With DFT-r2SCAN, we obtain for the (10$\bar{1}$0) facet of barium niobium vanadium oxide BaNbVO$_6$ [P3] (a half-occupied layer of BaO$_2$ termination above V, from the bulk band edges) an E$_{vac}$ − E$_{CBM}$ of 3.55 eV.
Calculations on LaSc2LuO6 [P3m1] with MACE-MPA-0 (machine-learned potential) yield a formation energy of -3.56 eV/atom.
Calculations on quadruple perovskite CaCu$_3$Mn$_4$O$_{12}$ [Im$\bar{3}$] with r2SCAN+U yield a formation energy relative to the convex hull of 0.0 meV/atom and a crystallographic density D$_x$ of 5.70 g/cm^3.
With r2SCAN+rVV10 with HSE06 band edges, we obtain for a Te antisite on the Cd site in Cd$_4$TeSe$_3$ [R3m] (3a site (0, 0, 0.49), most favorable growth conditions for the defect) (remark: further charges may be stable) a formation energy at the VBM for charge state +2 of 1.87 eV, a formation energy at the VBM for charge state +1 of 1.64 eV, a formation energy at the VBM for charge state 0 of 1.75 eV, a formation energy at the VBM for charge state -1 of 2.82 eV and a formation energy at the VBM for charge state -2 of 4.04 eV.
Calculations on zircon-type scandium arsenate with r2SCAN, of the electrons alone, at long wavelengths yield a birefringence Δn of 0.144 and a n of 1.960.
Calculations on the yttrium scandium sulfide YSc$_2$S$_4$ [Cmcm] with DFT-HSE06 yield a computed E$_g$ of 0.00 eV.
Calculations on intermetallic Ca$_2$Au$_2$In [Immm] with DFT-r2SCAN yield a Fermi-level density of states g(E$_F$) in the presence of SOC of 0.51 per eV per atom.
With r2SCAN+U, we obtain for the strontium nickel vanadium oxide SrNi$_2$V$_2$O$_8$ [R$\bar{3}$] a nearest-neighbour V–O distance of 1.65 Å, a nearest-neighbour Ni–O distance of 2.05 Å and a nearest-neighbour Sr–O distance of 2.88 Å.
With r2SCAN+rVV10 with HSE06 band edges, we obtain for interstitial S in InAsS3 [Pnma] (remark: further charges may be stable) a ZPL energy for electron capture by the +1 charge state of 0.97 eV, a relaxation energy E$_{rel}$ (electron capture, initial charge +1) of 0.33 eV, a mean phonon energy ħω for electron capture at q = +1 of 34 meV, a lower bound to the Huang-Rhys S factor for electron capture at a centre in charge state +1 of 9.6, a classical energy barrier to non-radiative electron capture by the defect in charge state +1 of 0.32 eV and a luminescence peak if a centre of charge +1 captures an electron radiatively of 0.65 eV.
Calculations on CdIn2Ga2P4Se [R3m] with r2SCAN+rVV10 yield a crystallographic density D$_x$ of 4.79 g/cm^3, an energy relative to competing phases of 54 meV/atom and an E$_{coh}$ per atom of 3.40 eV/atom.
With r2SCAN+rVV10, we obtain for amorphous silicon aluminum oxynitride (Si$_{0.75}$Al$_{0.25}$O$_{0.371}$N$_{1.003}$) (remark: a learned potential made the glass) a high-frequency relative permittivity (ε$_∞$) of 3.66 and a static dielectric constant ε$_0$ of 8.46.
Calculations on the barium gold oxide BaAu$_2$O$_4$ [I4$_1$/a] with DFT-r2SCAN yield a min. optical phonon freq. at Γ (imag. as negative) of 87.75 1/cm, an average ε$_∞$ of 5.837 and a n$_∞$ (orientational average) of 2.416.
With r2SCAN with HSE06 band edges, we obtain for Cl on O's site in RbZr2(PO4)3 [R-3c] (site 36f at 0.05 0.21 0.2, in the growth that favours it most) a midgap formation energy of 1.27 eV.
With DFT-r2SCAN, we obtain for Co2FeSi [Fm-3m] a highest magnetic moment on any atom of 3.10 μB, a magnetisation μ$_{0M}$ of 1.59 T and an abs((N_↑ − N_↓)/(N_↑ + N_↓)) at E$_F$ of 70 %. Measurements on it find an ordered moment of 2.6 μB (L2_1 full Heusler, for Fe, 300 K, XMCD at L2) and a saturation magnetisation of 1.508 T (L21).
Calculations on Tl2LaCeS4 [P2/m] with r2SCAN+rVV10 yield a principal EFG component V$_{zz}$ at the La site of 5.80 ×10²¹ V/m², a η$_Q$(La) of 0.08, a size of the La NMR quadrupolar coupling C$_Q$ of 28.9 MHz and a highest zero-field quadrupole resonance frequency of the La nuclei of 6.18 MHz.
With r2SCAN + SOC, we obtain for AgBiZnO4 [Imma] (remark: The undoped crystal's own electrons and holes change the coefficient by 10 μV/K or more up to 10²¹ per cm³ at 300 K, up to 10²¹ at 600 K and up to 10²¹ at 900 K, and the second set's often at heavier doping and lower temperature too. Those values, of which some even have their sign reversed, hang on the overlap, and on giving electrons and holes the same relaxation time. r2SCAN can close a real gap. HSE06 gives these bands a gap of 0.37 eV; The holes are so heavy that they may hop rather than move in bands, which the calculation assumes) a S$_{undoped}$(300 K) with DOS scattering of -71 μV/K, a S$_{undoped}$(600 K) with DOS scattering of -69 μV/K and a S$_{undoped}$(900 K) with DOS scattering of -65 μV/K.
With PET-OMat-S (machine-learned potential), we obtain for MgMnW2O8 [P2] (1 + 1 superlattice) (remark: not the ground state) a modulus of rigidity (Hill average) of 62.79 GPa, a Young's modulus (Voigt–Reuss–Hill average) of 162.0 GPa, a frequency of the highest optical mode at Γ in the computed cell of 843.4 1/cm, a Poisson's ratio (Voigt–Reuss–Hill average) of 0.290, a polycrystalline longitudinal sound velocity of 5.618 km/s and a polycrystalline transverse sound velocity of 3.054 km/s.
With r2SCAN + SOC, we obtain for Ag$_2$CuPSe$_4$ [I$\bar{4}$] an energy separation between the VBM and the split-off band of 0.14 eV, a valence-band spin splitting of 32 meV, a valence-band spin-splitting strength α$_v$ of 0.32 eV Å and a magnitude of the conduction-band spin splitting of 0.00 meV.
Calculations on the europium osmium boride Eu$_2$Os$_3$B$_5$ [C2] with DFT-r2SCAN yield a computed band gap in the presence of spin-orbit coupling of 0.00 eV.
With r2SCAN + SOC, we obtain for hole carriers in LuAP perovskite (remark: The holes are so heavy that they may hop rather than move in bands, which the calculation assumes) a Seebeck coefficient S at T = 900 K and doping concentration 1e+18 cm⁻³ of 909 μV/K, a Seebeck coefficient S at T = 900 K and doping concentration 1e+19 cm⁻³ of 710 μV/K, a Seebeck coefficient S at T = 900 K and doping concentration 1e+20 cm⁻³ of 512 μV/K and a Seebeck coefficient S at T = 900 K and doping concentration 1e+21 cm⁻³ of 314 μV/K.
Calculations on RbTl2CuBr5 [I4cm] with r2SCAN+U+rVV10 yield a principal EFG component V$_{zz}$ at the Rb site of -0.31 ×10²¹ V/m², a η$_Q$(Rb) of 0.14, a size of the Rb NMR quadrupolar coupling C$_Q$ of 1.00 MHz, a highest zero-field quadrupole resonance frequency of the Rb nuclei of 0.503 MHz, a principal EFG component V$_{zz}$ at the Tl site of -7.28 ×10²¹ V/m² and a η$_Q$(Tl) of 0.56.
With revPBE+D3, we obtain for double perovskite Ca$_2$AlNbO$_6$ a computed E$_g$ of 3.64 eV.
With r2SCAN+rVV10, we obtain for a hexagonal MoS$_2$(0001)/orthorhombic CoAsS(120) stack a work of separation W$_{sep}$ of 0.32 J/m2, a smallest cross-interface atomic separation of 2.63 Å and a dipole-induced potential shift at the interface of 0.06 eV.
Calculations on K$_3$SrV$_3$O$_3$H$_9$F$_{23}$ [P3] (start: r²SCAN) with derived from DFT (r2SCAN) yield a starting DFT (r2SCAN) gap for G0W0 of 3.53 eV.
Calculations on B1 quicklime with DFT-HSE06 yield a modulus of rigidity (Hill average) of 80.53 GPa, a Young's modulus (Voigt–Reuss–Hill average) of 195.8 GPa, a C11 of 221.0 GPa, a C12 of 61.55 GPa, a C44 of 81.08 GPa and a Poisson's ratio (Voigt–Reuss–Hill average) of 0.215. In experiments on CaO (Fm-3m), the shear modulus is 81.2 GPa (lime, 298 K), the Young's modulus is 181 GPa (polycrystal, 273 K), the C11 is 224 GPa (lime, single crystal, 298 K), the C12 is 58.1 GPa (Brillouin scattering), the C44 is 80.03 GPa (single crystal, 300 K, resonant ultrasound spectroscopy) and the Poisson's ratio is 0.21 (lime).
With SevenNet-0 (machine-learned potential), we obtain for Hf9Cd3CN2 [P-3m1] a formation energy of -0.70 eV/atom.
Calculations on Ti3O5(OH)2 [C2/m] with vdW-DF2 yield a formation energy of -2.70 eV/atom.
Calculations on intermetallic Sc$_2$FeAl$_4$Ga$_2$ [I4/mmm] (constrained to the Sc$_2$FeAl$_4$Si$_2$ lattice) with DFT-HSE06 yield a computed E$_g$ of 0.00 eV.
Calculations on a (100)-oriented PtSbAs surface [P2$_1$/c] (12.5 Å slab) with r2SCAN+SOC yield an electronic density of states near the Fermi level (within about 0.2 eV) of 0.264 states/eV per atom.
With r2SCAN+rVV10, we obtain for amorphous Hf56Si39Y5 oxide (remark: a learned potential made the glass) a dens. of 6.476 g/cm^3, a modulus of elasticity of 112.157 GPa, an average cation CN of 5.381, a mean bond distance of 1.983 Å and a ΔE$_f$ of -3.400 eV/atom.
Calculations on a triclinic HfZrO$_4$(110)/hexagonal Ti(10$\bar{1}$0) stack, which rearranged with r2SCAN+rVV10 (remark: this method missed its lab check) yield a bulk static ε$_r$ of the film material along the surface normal of 20.2 and a clamped-ion bulk permittivity of the film material in the film thickness direction of 4.84.
Calculations on intermetallic MgTiCoNi [F$\bar{4}$3m] with DFT-r2SCAN yield a g(E$_F$) of 0.42 per eV per atom.